r²SCAN gives CsK2CuO2 [I4/mmm] a share of O p in the valence edge of 53 % and a share of Cu d in the valence edge of 43 %.
r²SCAN predicts that the thallium protactinium oxide TlPaO4 [P4/nbm] has a formation energy of -2.5 eV per atom.
r²SCAN gives Li3TaO4 (lithium orthotantalate) [P2/c] an electron self-trapping energy of 0.98 eV, a depth of the self-trapped electron's level of 2.39 eV and a depth of the level of an electron self-trapped on Ta of 2.39 eV.
r²SCAN gives intermetallic CaPdAl [Cmcm] a magnetic moment of 0.0 μB per atom.
revPBE predicts that A15 Nb3In has a density of states within about 0.2 eV of the Fermi level of 1.604 states/eV per atom.
PET-OMat-S (machine-learned potential) predicts that NbSiAs [P4/nmm] (at 6 GPa) has a volume of 16 Å³ per atom. In experiments on NbSiAs (P4/nmm) at ambient pressure, the volume is 16.04 Å³/atom (diffraction).
GGA-PBE predicts that the niobium cobalt silicide Nb3Co2Si3 [Cmcm] has a magnetic moment of 0.0 μB per atom.
HSE predicts that K2PdBr4Cl2 [I4/mmm] has a calculated least direct gap of 1.36 eV.
GGA-PBEsol gives YSe (yttrium monoselenide) [Fm-3m] (in the YS lattice) (remark: without LO-TO splitting) a highest zone-center phonon of 266 cm⁻¹.
strained cells' stresses (r2SCAN+rVV10) predicts that the cadmium zinc telluride CdZnTe2 [P-4m2] (temperature: 300, bands: hse06, carriers: electrons, doping: 19) has a longitudinal modulus, as AMSET was given it of 71 GPa.
HSE gives SiSn [P-6m2] (remark: doubtful: differences from other cells or methods may come from unequal k-meshes, smearings or other settings) a calculated band gap of 0.5 eV.
anisotropic Eliashberg theory in PBEsol gives intermetallic Lu2NiPd [P4/mmm] a superconducting temperature by anisotropic Eliashberg theory of 0.0 K.